Crystal	Symmetry	System	measured	Method	Result
Hf4As2Te3	No. 160	-	-	r2SCAN+rVV10	density 9.61 g/cm³; energy above competing phases 26 meV/atom; cohesive energy 5.50 eV/atom; states at Fermi level 0.21 per eV per atom
NbAlCa2O6	No. 148	-	-	HSE06	computed band gap 5.03 eV
Zn2H4C(CO3)2	No. 8	-	-	r2SCAN	density 2.76 g/cm³; energy above competing phases 104 meV/atom; cohesive energy 4.54 eV/atom
NbF4 (niobium(IV) fluoride)	No. 12	-	-	r2SCAN+rVV10	computed band gap 0.78 eV
Sn2Rh	No. 225	-	-	r2SCAN	energy of formation -0.41 eV/atom
ZnCu2Hf	No. 225	-	-	r2SCAN	net moment 0.00 μB/atom
Zr3Al	Pm-3m	at 4 GPa	Zr3Al (Pm-3m) at ambient pressure: volume 21.18 Å³/atom (diffraction)	PET-MAD-S 1.6 (machine-learned potential)	volume 20.3 Å³/atom
zinc-blende AlP	F-43m	+2% uniaxial strain along [111]	unstrained AlP (cubic, F-43m): band gap 2.42 eV	RPBE	computed band gap 1.70 eV
RbLi3BeO3	Aem2	-	-	r2SCAN	density 3.13 g/cm³; energy above competing phases 12 meV/atom; cohesive energy 4.32 eV/atom
Li8Se3S	No. 221	-	-	PET-OMat-S (machine-learned potential)	bulk modulus 33 GPa
La6Ge3I5	C2/m	-	volume 35.78 Å³/atom (diffraction)	r2SCAN+rVV10	volume 36.2 Å³/atom
Al3Cu2	No. 164	+2% (0001) biaxial strain, out-of-plane dimension fixed	-	PBE	computed band gap 0.00 eV